DFT results

Crystal; Space group; System; Functional; Remark; Result; measured
monoclinic CaFe2(PO4)2; #15; -; HSE06; -; calculated smallest direct gap 3.83 eV; -
Ba2BiNbO6; R3; -; HSE06; -; calculated band gap 4.0 eV; Ba2BiNbO6 (double perovskite, R-3): band gap = 2.8 eV (film, 300 K, UV-vis-NIR absorption)
Ga6Al; P4/mmm; -; r2SCAN; metallic, and in good metals electrons carry most of the heat; "B/G 10.3; P-wave velocity VP 3.42 km s⁻¹; shear wave velocity 1.00 km s⁻¹; mean sound velocity vm 1.14 km s⁻¹; θD 130 K; minimum lattice contribution to the thermal conductivity 0.44 W/m-K"; -
MgIn4Ga4; I4/mmm; neutral In-on-Ga antisite, 27-atom cell; r2SCAN; -; DOS near EF (about ±0.4 eV) 0.387 states/eV per atom; -
ZrTiPdAg; P4mm; -; r2SCAN; metallic, and in good metals electrons carry most of the heat; "B/G 2.13; P-wave velocity VP 4.95 km s⁻¹; shear wave velocity 2.66 km s⁻¹; mean sound velocity vm 2.97 km s⁻¹; θD 339 K; minimum lattice contribution to the thermal conductivity 0.84 W/m-K"; -
monoclinic BaRhSn; #14; -; r2SCAN; -; E_f -0.7 eV per atom; -
tetragonal Cs4AuICl2; #139; -; r2SCAN+rVV10; -; "electric field gradient Vzz at I 1.89 ×10²¹ V/m²; EFG asymmetry parameter η at the I site 0.00; absolute value of the nuclear quadrupole coupling constant of iodine 31.5 MHz; highest-frequency I NQR line 9.44 MHz; electric field gradient Vzz at Cl -0.026 ×10²¹ V/m²; EFG asymmetry parameter η at the Cl site 0.00"; -
Ag3Hg2In3Te8; P-4; -; G0W0 with the Wannier-Mott model (from r2SCAN); with the binding by the Wannier-Mott model; "calculated G0W0+BSE optical gap 0.52 eV; lowest zero-momentum exciton energy EX (G0W0/BSE) 0.52 eV"; -
orthorhombic SrY2S4; #63; valence-band holes; r2SCAN + SOC; -; max. power factor/τ (T = 900 K) 27 ×10¹⁰ W/(m K² s); -
ScPd6Au2; P42/mnm; -; r2SCAN; -; average interband dielectric loss factor ε″ over the 800–2500 nm band 33; -
hexagonal WC; P-6m2; dilute Co solute; r2SCAN; "it replaces W; with a chemical potential of -0.35 eV for the replaced atom"; E_sol relative to the pure solute element 2.70 eV; -
Tl2MnUCl8; P2/m; -; r2SCAN+U+rVV10; -; "density-of-states mass of conduction electrons 9.2 m0; effective DOS Nc (T = 300 K) 7e+20 cm^-3; energy offset of the next same-spin conduction band 0.00 eV; energy distance to the bottom of the conduction band of opposite spin 0.82 eV; effective mass of holes 12 m0; valence band DOS mass 6.8 m0"; -